DFT results

## RbMoTeO6 [P312], +1% uniaxial strain along [0001], other dimensions held
DFT-HSE06 results
calculated band gap: 0.00 eV

## HgSnBi₂ [#122]
DFT-HSE06 results
calculated band gap: 0.00 eV

## Fe₃GeC [#15]
DFT-HSE06 results
calculated band gap: 0.00 eV

## ScInN [#166]
DFT-HSE06 results
calculated band gap: 0.00 eV

## HgCd₂S₃ [#9]
G0W0 with spin-orbit coupling results
calculated band gap: 1.60 eV

## Ba₂MgF₆ [#139]
DFT-HSE06 results
calculated band gap: 9.00 eV

## Rb₂ZrBr₅Cl [#107]
DFT-HSE06 results
calculated band gap: 3.95 eV

## Ni₂W₂Si₃Ge [#99], +4.5% shear deformation between [100] and [001]
DFT (LDA) results
calculated band gap: 0.00 eV

## YCuS2 [Pnma]
DFT-HSE06 results
calculated band gap: 2.67 eV

## CoPd₄Ni₂Cu [#99], +2% biaxial strain parallel to (001)
PBEsol+DMFT results
calculated band gap: 0.00 eV

## CaS₂C₂O₆Cl₆ [#148]
r2SCAN+D3(BJ) results
calculated band gap: 5.12 eV

## C6Br6 [P21/c]
HSE06+D3(BJ) results
calculated band gap: 3.49 eV

## MgWO₄ [#15], two-dimensional (2D) nanosheet, 2-layer-thick film
r2SCAN+D3(BJ) results
calculated band gap: 4.34 eV
measured: bulk MgWO4 (wolframite, monoclinic, P2/c): band gap 4.06 eV

## LaLiSTe [R-3m], +1.5% biaxial strain in the (10-10) plane
r2SCAN+SOC results
calculated band gap: 2.24 eV

## K₅SnAs₃ [#14]
DFT-HSE06 results
calculated band gap: 1.30 eV

## anti-CdI2-type Ti2O [P-3m1], +4.5% shear strain between [0001] and [1-100]
revTPSS results
calculated band gap: 0.00 eV

## Sr₂Bi₃RuO₁₂ [#12]
DFT-HSE06 results
calculated band gap: 2.17 eV

## Pd₃CuAu₂ [#65]
DFT-r2SCAN results
calculated band gap: 0.00 eV

## CdCo₃Al₂ [#123]
DFT-PBEsol results
calculated band gap: 0.00 eV

## H₂TeCl₆ [#15]
DFT-HSE06 results
calculated band gap: 3.80 eV

## PbFe₂(SeO₃)₄ [#1]
DFT-HSE06 results
calculated band gap: 3.23 eV

## Tl₂CdGeS₄ [#121]
DFT-HSE06 results
calculated band gap: 1.47 eV

## In3Te2 [R-3m], (11-20) surface, 6.5 Å film
HISS results
calculated band gap: 0.00 eV

## CoBr2 [P-3m1], on the r2SCAN+U+rVV10 structure
CAM-B3LYP results
calculated band gap: 6.45 eV
measured: CoBr2 (P-3m1): band gap 3.0 eV (film, 1 layer, scanning tunnelling spectroscopy)

## CuTlSe₂ [#122]
DFT-r2SCAN results
calculated band gap: 0.00 eV

## SnNb₃O₆ [#193]
DFT-HSE06 results
calculated band gap: 0.00 eV

## Fe₅Co₃ [#139]
DFT-r2SCAN results
calculated band gap: 0.00 eV

## Au₂ZnSnS₄ [#121], lattice fixed to that of Ag₂ZnSnS₄
DFT-HSE06 results
calculated band gap: 0.39 eV

## In5P2Sb3 [Immm], (010) surface, 8.7 Å film
DFT-HSE06 results
calculated band gap: 0.00 eV

## HfPt₂Se₅Te [#8]
r2SCANh results
calculated band gap: 1.08 eV

## K6Si2OS6 [P21/c]
r2SCAN+rVV10 results
calculated band gap: 3.84 eV

## Be₂Al₃BS₈ [#1]
DFT-r2SCAN results
calculated band gap: 3.34 eV